Computed values

optB88-vdW predicts that a Nb(Ti) center (12-fold site) in TiW in R3 (on 1 of 16 sublattice sites) (remark: doubtful: it includes the strain energy of another functional's geometry) has a substitution energy of 0.38 eV. DFT-PBEsol gives SnGe3STe3 in Pm a cell parameter a of 4.304 Å, a cell parameter along the b axis of 8.253 Å, a c-axis lattice parameter of 5.907 Å, a crystallographic density Dx of 5.950 g/cm3, an average nearest-neighbor distance of 2.707 Å and a cell angle beta (conventional cell) of 91.47 degrees. DFT-r2SCAN predicts that a (0 1 0) slab of MnCo5Al6 in Cmmm has an E_surf of 2.08 J m⁻². r2SCAN+rVV10 with HSE06 band edges gives cubic Fe(110)/orthorhombic LaOS(111) (remark: this method failed a lab check: a barrier's change between two metals on one substrate) an n-type barrier height of 1.61 eV and a p-type barrier height of 0.90 eV. DFT-r2SCAN predicts that HfAu2 in P6222 has a volume of 18.6 Å3/atom. DFT-PBEsol gives Ni2CuIn in P4/mmm a lowest optical-branch frequency at the BZ center (negative for an imaginary mode) of 125.7 cm⁻¹, a 300 K lattice-scattering resistivity in the basal plane of 10.01 μΩ cm, a 300 K lattice-scattering resistivity along c of 4.897 μΩ cm, a total EPC strength λ of 0.117 and a mean free path of electrons at 300 K of 21.98 nm. optB88-vdW gives ZrTiS4 in P2/m (+1.5% biaxial strain in the (100) plane) a calculated bandgap of 0.27 eV. DFT-r2SCAN gives CaPb3Ga4O10 in P1 a lowest optical-branch frequency at the BZ center (negative for an imaginary mode) of 43.14 cm⁻¹. DFT-HSE06 gives Co2TiSi in Fm-3m a cell parameter a of 5.731 Å. As measured, it has a = 5.747 Å (polycrystal, 295 K, X-ray diffraction). DFT-r2SCAN gives Y4Mg7Si6 in C2/m a ratio of absorption cross-section to particle volume for a small sphere suspended in water at wavelengths of 400 to 700 nm of 12 μm²/μm³ and a ratio of absorption cross-section to particle volume for a small sphere suspended in water at wavelengths of 700 to 1350 nm of 4.5 μm²/μm³. DFT-r2SCAN gives CaCu5Al2 in Immm a ΔHf of -0.09 eV per atom. DFT-r2SCAN gives a random solid solution of Ti0.25Hf0.75CuSn in P63mc an average NN distance d(Ti–Ti) of 3.15 Å, a mean nearest-neighbor Ti–Hf bond distance of 3.17 Å, a mean nearest-neighbor Ti–Cu bond distance of 3.04 Å, a mean nearest-neighbor Ti–Sn bond distance of 2.98 Å, an average NN distance d(Hf–Hf) of 3.20 Å and a mean nearest-neighbor Hf–Cu bond distance of 3.03 Å. r2SCAN+rVV10 and r2SCAN predicts that C10H8ClCuN2S in P-1 has a mean energy of the longitudinal polar phonons of 28 meV. r2SCAN+rVV10 with HSE06 band edges predicts that hexagonal BeO(11-20) grown on cubic RbCaF3(100) has a band offset VBM(film) − VBM(substrate) of 2.54 eV and a band offset CBM(film) − CBM(substrate) of 3.41 eV. r2SCAN+rVV10 gives BaSe2 in C2/c an average Ba Bader charge of 1.46 e and an average Se Bader charge of -0.73 e. DFT-r2SCAN gives Ag7PS6 in P213 an E above hull of 0.0 meV atom⁻¹, an E_coh per atom of 3.16 eV per atom and a crystallographic density Dx of 5.72 g/cm3.